Calculated properties

| Formula | Space group | System | Theory | Remark | Result | experiment |
|---|---|---|---|---|---|---|
| CsNaSnF6 | P312 | - | DFT (r2SCAN) | - | E_above_hull 25 meV/atom; E_coh per atom 4.10 eV atom⁻¹; crystallographic density Dx 3.49 g/cm3; formation enthalpy with spin-orbit coupling -2.952 eV atom⁻¹ | - |
| VIrRhCo | Pmmm | at 2 GPa | hybrid DFT (HSE06) | - | D(E) averaged from about 0.2 eV below to about 0.2 eV above EF 0.338 states/eV per atom; average Fermi velocity 5.726 10⁵ m/s | - |
| ZnO(0001) contacted by V2H | - | - | r²SCAN with HSE06 band edges | this method failed its lab check | barrier height ΦBn 0.09 eV; barrier height ΦBp 2.41 eV | - |
| Cd3I5 | C2/m | - | hybrid DFT (HSE06) | - | calculated band gap Eg 2.7 eV | - |
| BN | F-43m | Be on B's site next to a vacancy of N | DFT (r2SCAN) | v_N can rearrange into a lower defect | binding energy (isolated defects minus complex) for Be_B^{-} + V_N^{3+} ⇌ (Be_B-V_N)^{2+} 2.42 eV; binding energy (isolated defects minus complex) for Be_B^{-} + V_N^{2+} ⇌ (Be_B-V_N)^{+} 1.90 eV; binding energy (isolated defects minus complex) for Be_B^{-} + V_N^{+} ⇌ (Be_B-V_N)^{0} 1.35 eV; binding energy (isolated defects minus complex) for Be_B^{-} + V_N^{0} ⇌ (Be_B-V_N)^{-} 0.83 eV | - |
| Cu3Au4Ga | Cmmm | - | DFT (r2SCAN) | - | total DOS at the Fermi energy calculated with SOC 0.30 per eV per atom | - |
| MgFeTeO6 | P312 | - | r²SCAN+U | - | electron effective mass 3.60 m_e | - |
| MoMn2Pd9 | P4/mmm | - | DFT (r2SCAN) | - | electric field gradient Vzz at Mo 1.63 ×10²¹ V/m²; asymmetry parameter of the electric field gradient at Mo 0.00; Mo quadrupolar coupling magnitude 0.868 MHz; highest-frequency Mo NQR line 0.260 MHz; electric field gradient Vzz at Mn 0.43 ×10²¹ V/m²; asymmetry parameter of the electric field gradient at Mn 0.00 | - |
| In2Al5P3As4 | R3m | - | SevenNet-0 (machine-learned potential) | - | lowest optical-branch frequency at the BZ center (negative for an imaginary mode) 27.53 cm-1 | - |
| KPbMnCl6 | C2/c | - | r²SCAN+U+rVV10 shifted to the HSE06 gap | - | calculated energy difference ΔE (absorption onset minus band gap) 0.14 eV; lowest photon energy with direct absorption coefficient α_dir ≥ 10 μm⁻¹ 3.47 eV; α_dir(589 nm) 2.8 per μm; limiting efficiency of a 0.5-micrometre-thick solar cell based on the direct absorption spectrum 18.1 % | - |
| Zr3GeO8 | I-42m | - | DFT (r2SCAN) | signs depend on the cell's orientation | piezoelectric constant d14 78.9 pC/N; piezoelectric constant d36 6.3 pC/N | - |
| CaNi2SiP | I4mm | - | DFT (r2SCAN) | - | reflectivity at 450 nm 39 %; reflectivity at 550 nm 31 %; reflectivity at 633 nm 43 %; reflectivity at 650 nm 46 % | - |
| FeCo3B2 | Fmm2 | - | MACE-MPA-0 (machine-learned potential) | - | formation energy from the elements -0.3 eV atom⁻¹ | - |
| SrLa3In2 | Pmm2 | - | DFT (r2SCAN) | - | μ_0M_s 0.057 T; spin polarization of the density of states at the Fermi level 49 % | - |
| IrP2 | P2_1/c | p-type carriers | HSE06 with spin–orbit coupling | - | S (300 K, doping 1e+18 cm⁻³) 461 uV/K; S (300 K, doping 1e+19 cm⁻³) 269 uV/K; S (300 K, doping 1e+20 cm⁻³) 123 uV/K; S (300 K, doping 1e+21 cm⁻³) 54 uV/K | - |
| S | P3_221 | +4.5% biaxial strain in the (11-20) plane | G0W0+BSE | - | Eb^exc of the direct-exciton ground state 0.860 eV; BSE refractive index at 589 nm 2.414 | unstrained S (α, orthorhombic, Fddd): refractive index = 2.0377 (at 589 nm, orthorhombic) |
| GaAs(001) contacted by Ta2Co | - | - | r²SCAN with HSE06 band edges | this method failed its lab check | barrier height ΦBn 0.70 eV; barrier height ΦBp 0.53 eV | - |
| ThNiAl | P-62m | - | DFT (r2SCAN) | - | DOS(EF) 0.37 per eV per atom | - |
| CaAu2Ga2 | I4/mmm | - | DFT (r2SCAN) | - | average Bader charge of Ca 1.47 e; average Bader charge of Au -0.92 e; average Bader charge of Ga 0.19 e | - |
| C5FeO5 | C2/c | at 6 GPa | DD-r²SCANH | - | calculated minimum direct energy gap 6.114 eV | - |
| TiAsTe | C2/m | - | DFT (LDA) | - | mean atomic volume 19 Å3/atom | TiAsTe (Immm): volume = 20.00 Å³/atom (153 K, diffraction) |
| BaPtCl6 | C2/c | Ba-site vacancy, in equilibrium with the phases into which the crystal would decompose | r²SCAN+rVV10 with HSE06 band edges | - | defect formation energy with EF halfway between the VBM and CBM 2.82 eV | - |
| SrGaAsO | P6_3mc | - | DFT (r2SCAN) | - | mh* (ab plane) 0.39 m_e; effective hole mass along the crystallographic c axis 3.3 m_e | - |
| PtOF2 | Pbcn | - | r²SCAN+rVV10 | - | formation energy from the elements -1.1 eV atom⁻¹ | - |
| Li4Ag2Te3 | P-3m1 | - | r²SCAN+D4 | - | calculated smallest direct band-gap energy Eg,dir 2.03 eV | - |
| Mg2FeAsO6 | R3 | - | r²SCAN+U shifted to the HSE06 gap | - | lowest photon energy with direct absorption coefficient α_dir ≥ 1 μm⁻¹ 3.88 eV; calculated energy difference ΔE (absorption onset minus band gap) 0.20 eV; lowest photon energy with direct absorption coefficient α_dir ≥ 10 μm⁻¹ 4.08 eV; α_dir(589 nm) 0.00 per μm; limiting efficiency of a 0.5-micrometre-thick solar cell based on the direct absorption spectrum 0.2 % | - |
| ZnInGaSeS3 | P1 | - | DFT (r2SCAN) | - | largest squared electromechanical coupling factor for thickness-shear vibration 1.9 %; largest effective e31 of a substrate-clamped film 0.25 C/m²; max. energy harvesting FoM 0.74 GPa | - |
| Sc5HfN6 | C2/m | - | DFT (r2SCAN) | - | volume-normalized absorption cross section of a small nanosphere in water (400–700 nm) 3.1 μm²/μm³; volume-normalized absorption cross section of a small nanosphere in water (700–1350 nm) 26 μm²/μm³ | - |
| ordered Zr2Sn0.75Ge0.25 | P422 | - | hybrid DFT (HSE06) | - | lowest optical-branch frequency at the BZ center (negative for an imaginary mode) 85.27 cm-1 | - |
| La12Y3In | P4/mmm | - | DFT (r2SCAN) | - | shortest La–In distance 3.62 Å; nearest-neighbour spacing d(La–La) 3.62 Å; shortest La–Y distance 3.72 Å | - |
| Pd2Ga | Pnma | (210) surface plane | DFT (r2SCAN) | - | vacuum work function 4.7 eV | - |
| ScNbSi2O8 | I-4m2 | at 300 K | DFT (r2SCAN) | - | phononic part of the thermal conductivity for heat flow along the crystallographic a axis 15 W/(m·K); lattice contribution to the b-axis thermal conductivity 15 W/(m·K); lattice thermal conductivity along the c axis 17 W/(m·K) | - |